Computed values

We ran BEEF-vdW on SrLaPd₂As₂ (space group C2/m) and found that its DOS within ~0.4 eV of EF is 0.391 states/eV per atom.
We ran r2SCAN on SrCaAu₂As₂ (space group P3̄m1) and found that its ratio of absorption cross-section to particle volume for a small sphere suspended in water at wavelengths of 400 to 700 nm is 11 μm²/μm³ and its ratio of absorption cross-section to particle volume for a small sphere suspended in water at wavelengths of 700 to 1350 nm is 3.0 μm²/μm³.
When RbSc₅Te₈ (space group C2/m) is calculated with r2SCAN+rVV10, the specific heat at constant volume at 298 K is 0.252 J/(g K).
When Fm-3m AgCl(110) on Ia-3 La2O3(110) is calculated with r2SCAN+rVV10 with HSE06 band edges, the Ev(AgCl) - Ev(La₂O₃) is 0.60 eV and the Ec(AgCl) - Ec(La₂O₃) is -1.95 eV.
We ran MS1 on CaLa₂O₄ (space group Fd3̄m) and found that its direction-averaged hole mass mh (harmonic mean) is 2.479 m0.
When In₂Y₆Ga₃Si (space group I4mm) is calculated with HSE06, the DOS within ~0.4 eV of EF is 0.540 states/eV per atom.
Experimentally, Cu3SbS4 (I-42m) has a volume of 19.55 Å³/atom (diffraction). When Cu₃SbS₄ (space group P4̄3m) is calculated with PBEsol, the volume is 19.0 Å³ per atom.
We ran r2SCAN on Ti₂FeB₂ (space group P4/mbm) and found that its Ti-site Vzz is -2.50 ×10²¹ V/m², its asymmetry parameter of the electric field gradient at Ti is 0.20, its modulus of the titanium nuclear quadrupole coupling e²Qq/h is 14.9 MHz, its highest pure quadrupole resonance frequency of titanium is 3.18 MHz, its Fe-site Vzz is 2.80 ×10²¹ V/m² and its asymmetry parameter of the electric field gradient at Fe is 0.07.
We ran r2SCAN on CuCdGaS₃ (space group Cm) and found that its effective hole mass parallel to b is 0.32 m0, its mh at 2° to [001] is 1.8 m0 and its hole effective mass at 2 degrees from the direction perpendicular to the bc plane is 44 m0.
We ran r2SCAN on YPd₅Sn (space group P4/mmm) and found that its reflectance dip wavelength is 420 nm and its dip reflectivity R_dip is 46 %.
When electrons in KSrNb₂O₆F (space group Immm) is calculated with r2SCAN+SOC, the 600 K Seebeck coefficient when doped to 1e+18 carriers per cubic centimeter is -599 μV K⁻¹, the 600 K Seebeck coefficient when doped to 1e+19 carriers per cubic centimeter is -400 μV K⁻¹, the 600 K Seebeck coefficient when doped to 1e+20 carriers per cubic centimeter is -204 μV K⁻¹ and the 600 K Seebeck coefficient when doped to 1e+21 carriers per cubic centimeter is -42 μV K⁻¹.
We ran r2SCAN on LaNi₃Si (space group P4mm) and found that its saturation magnetization is 0.081 T and its spin polarization at the Fermi level is -8 %.
We ran PBEsol on Si₃CSn₂ (space group Imm2) (+1.5% biaxial strain in (100), no Poisson relaxation) and found that its frequency of the lowest Γ-point optical mode (negative values denote imaginary frequencies) is 62.37 cm-1.
When Sr3AgIn (space group Cmcm) is calculated with r2SCAN, the unscreened Drude plasma energy is 3.10 eV, the lowest bare plasma energy over all polarisations is 2.72 eV, the lowest plasmon energy ħω_pl is 9.19 eV, the plasmonic FOM (−Re ε/Im ε) at 633 nm is 0.93, the total solar absorptance of an opaque surface is 39 % and the visible transmittance T_vis at a film thickness of 10 nm is 54 %.
We ran r2SCAN on glassy 76.4HfO₂·18.8SrO·4.7La₂O₃ (remark: a learned potential made the glass) and found that its static relative permittivity εr is 17.445.
We ran HSE06 on a (100) film of CsVS3 (about 10 Å thick (on the ordered crystal's own axes), with O for the outermost S) and found that its calculated bandgap energy is 0.32 eV.
We ran HSE06 on Sr₂AgUS₅ (space group Cmc2₁) and found that its calculated minimum direct energy gap is 1.48 eV.
When Y₂ZrNiCu₂Al₃ (space group Amm2) is calculated with r2SCAN, the Re(ε) at 633 nm is 0.56 and the Im(ε) at 633 nm is 19.
We ran r2SCAN on diffusion of the P_N-V_N complex in wurtzite GaN (1+ charge state) (remark: this method missed its lab check) and found that its activation energy for 3D migration is 4.38 eV.
We ran CCSD(T) embedded in RPA+ on Na hopping between interstitial positions in tetragonal SrTiO₃ (1+ charge state) (remark: this method missed its lab check) and found that its activation energy for 3D migration is 0.96 eV.
We ran r2SCAN on Nb₂Rh (space group I4/mcm) and found that its DOS within ~0.2 eV of EF is 0.778 states/eV per atom, its direction-averaged ωp is 3.349 eV, its unscreened plasma energy in the basal plane is 3.366 eV, its bare c-axis plasma frequency ωp,c is 3.316 eV, its (ρλ)_avg over directions is 14.71 10⁻¹⁶ Ω m² and its product of resistivity and electron mean free path in the ab plane is 14.72 10⁻¹⁶ Ω m².
When Cs₂SnF₆ (space group Fm3̄m) is calculated with HSE06@PBE, the calculated lowest direct band-gap energy E_dir is 8.127 eV.
We ran PBEsol on Hf₃Co₂Ni₂Si₅ (space group Pmm2) and found that its enthalpy of formation is -0.65 eV per atom.
We ran GFN1-xTB (tight binding) on HfW4Se10 (space group P-3m1) and found that its frequency of the lowest Γ-point optical mode (negative values denote imaginary frequencies) is 13.52 cm-1.